According to r2SCAN, SrCa2Ag9 [R-3m, no. 166] has a cell volume per atom of 22 Å3/atom. According to r2SCAN+rVV10, C10H8N2O4S [P-1, no. 2] has a rigidity modulus of 7.3 GPa, a Young's modulus of 19.2 GPa, a Poisson ratio of 0.32, a calculated density of 1.70 g/cc, a hydrostatic bulk modulus of 15.7 GPa and a universal elastic anisotropy (AU) of 4.1. According to r2SCAN+U and HSE06, ZnCoGeO4 [P4122] (remark: signs depend on the cell's orientation) has an e14 coefficient of -0.02 C/m². At the r2SCAN+U level, Li2CuCdCl6 [C2/c, no. 15] shows a magnetic moment at the Cu site of 0.64 μ_B. Experimentally, V5O9 (P-1) has a volume of 10.09 Å³/atom (diffraction). According to r2SCAN, Magnéli phase V5O9 [P-1] has a cell volume per atom of 10 Å3/atom. At the r2SCAN+rVV10 level, amorphous Sn0.8In0.12W0.08Ox (remark: a learned potential made the glass) shows a harmonic lattice specific heat CV at 500 K of 0.430 J/g·K and a harmonic lattice specific heat CV at 600 K of 0.445 J/g·K. At the r2SCAN level, amorphous Zr0.41Be0.23Ti0.14Cu0.12Ni0.1 (remark: a learned potential made the glass) shows a Kubo-Greenwood dc resistivity at room temperature of 181 micro-ohm cm. According to r2SCAN+rVV10, Bi(0001) in contact with TaN(10−10) (tungsten carbide structure) has a separation work of 0.56 J/m^2, an adhesion work (no more than twice the surface energy of the metal) of 0.56 J/m^2, an angle of contact of 38 degrees and an interlayer distance at the interface of 2.88 Å.